formula	symmetry	case	functional	result	observed
Mg3ZnO4	Imm2	-	DSH	calculated minimum vertical band gap 6.139 eV	-
ordered ZnS₀.₂₅Se₀.₇₅	Pmm2	-	PBEsol	calculated minimum vertical band gap 1.362 eV	-
ZrHf₂Sr₂O₈	C2/m	at the lattice parameters of Ba₂Hf₂ZrO₈	HSE06	calculated minimum vertical band gap 5.861 eV	-
Al₂GaN₃	Immm	ε_[010] = -2.4%, uniaxial	MN12-SX	calculated minimum vertical band gap 4.555 eV	Al2GaN3 (alloy, P63mc): band gap 4.87 eV (film, optical transmittance and reflectance)
YCsS₂	R3̄m	at the lattice parameters of CsLaS₂	HSE06	calculated minimum vertical band gap 3.714 eV	-
AlLaBi₂O₆	R3	-	DD-RSH-CAM	calculated minimum vertical band gap 4.689 eV; median optical excitation energy 8.122 eV	-
NaBeP	P-6m2	(11-20) surface, 9.1 Å film	mTASK	calculated minimum vertical band gap 2.704 eV	-
PtSnS₄	P3̄m1	external pressure of 0.5 GPa	PBE0	calculated minimum vertical band gap 2.875 eV	-
LiHSe	R3m	-	HSE06	calculated minimum vertical band gap 3.874 eV	-
MgTe	F4̄3m	-	GLLB-SC	calculated minimum vertical band gap 4.478 eV	band gap 3.5 eV (quoted in the Experimental column of Table 1)
C₇H₅P	Pc	at the lattice parameters of C₇H₅As	HSE06+D3	calculated minimum vertical band gap 4.175 eV; VRH shear modulus G 2.47 GPa; Hill-averaged Young's modulus 6.33 GPa; VRH Poisson's ratio 0.281	-
IrPTe	Pmn2₁	-	WC	calculated minimum vertical band gap 1.200 eV	-